Computed values

Crystal & Space group & experimental value & Functional & Bulk modulus [GPa] \\
\hline
SrSnWO6 & P-31c & - & DFT-r2SCAN & 97 \\
rhombohedral Al$_4$PdYGe$_2$ & #166 & - & DFT-r2SCAN & 92 \\
ZrCu4Zn & F-43m & - & PET-OMat-S (machine-learned potential) & 126 \\
body-centered cubic molybdenum & - & bulk modulus 261 GPa (293 K) & DFT-r2SCAN & 273 \\
orthorhombic AlGaInMnO$_6$ & #33 & - & DFT-r2SCAN & 167 \\
zinc-blende GaN & F-43m & GaN (wurtzite, P63mc): bulk modulus 195 GPa & DFT-r2SCAN & 197 \\
RhIr5B4 & C2/m & - & DFT-r2SCAN & 304 \\
rhombohedral Ca$_5$Ba$_2$ & #166 & - & DFT-r2SCAN & 14 \\
rhombohedral CoAg$_6$ & #148 & - & EAM (force field) & 115 \\
tetragonal NiRu$_2$Mo & #123 & - & DFT-HSE06 & 313 \\
orthorhombic Pt$_3$Ta$_2$Se$_8$ & #55 & - & DFT-r2SCAN & 30 \\
tetragonal Cu$_2$PtMn & #139 & - & DFT-r2SCAN & 167 \\
SrAg2Ge2 & I4/mmm & - & DFT-r2SCAN & 69 \\
HfTi4N & C2/c & - & DFT-r2SCAN & 141 \\
Cu(IO3)(OH) & Pnma & - & r2SCAN+rVV10 & 36 \\
CsLiSnF6 & P312 & - & DFT-PBEsol & 24 \\
trigonal strontium nickel niobate & #164 & - & r2SCAN+U & 159 \\
orthorhombic europium(II) hydride & #62 & bulk modulus 39.9 GPa (powder, compression in helium) & DFT-r2SCAN & 45 \\
hexagonal In$_3$Ir$_2$La$_3$ & #189 & - & DFT-r2SCAN & 76 \\
tetragonal MgLa$_4$ & #139 & - & DFT-r2SCAN & 27 \\
tetragonal Lu$_2$Pb$_4$O$_7$ & #111 & - & DFT-r2SCAN & 34 \\
monoclinic Ga$_2$ZnSr$_8$ & #12 & - & DFT-r2SCAN & 18 \\
tetragonal Au$_2$Ca$_5$Sb & #140 & - & DFT-r2SCAN & 39 \\
orthorhombic ordered Ga$_{0.375}$Al$_{0.625}$ & #65 & - & DFT-r2SCAN & 78 \\